DFT results

Compound	Space group	Case	Functional	Theoretical Eg [eV]	experimental value
Ca2Ag2ZrSe4S	Cm	on the lattice of Sr2Ag2ZrSe4S	HSE06	1.37	-
orthorhombic Sc3O4I	Cmcm, #63	-	HSE06	4.74	-
monoclinic Se2S	C2, #5	-	HSE06	2.05	-
BaPd3P2	C2/m	-	r2SCANh	0.00	-
tetragonal OsAl2B2	P4/mbm, #127	-	HSE06	0.00	-
Zr2HgIn3	Cmmm	-	r²SCAN	0.00	-
rhombohedral SnGe3Si2N8	R3m, #160	-	r²SCAN	2.59	-
tetragonal Eu2ZnGe2OS6	P-42_1m, #113	-	vdW-DF2	0.00	band gap 2.35 eV (powder, diffuse reflectance)
orthorhombic Zr8Co3Cu	C222, #21	-	r²SCAN	0.00	-
BaSrMg4Ag6	P6/mmm	-	HSE12s	0.00	-
tetragonal In2GaP3	P-4m2, #115	-	HISS+SOC	1.93	-
trigonal Hf2Zr3N4	P-3m1, #164	-	PBEsol	0.00	-
FeVO4	C2/m	-	HSE06	2.99	FeVO4 (phase I, P-1): band gap 2.1 eV
rhombohedral Rb2YInI6	R3, #146	-	r2SCAN+rVV10	2.66	-
Sr2Zn3Al2	C2/m	-	r²SCAN	0.00	-
trigonal MgHf2Ni4Al	P-3m1, #164	-	N12	0.00	-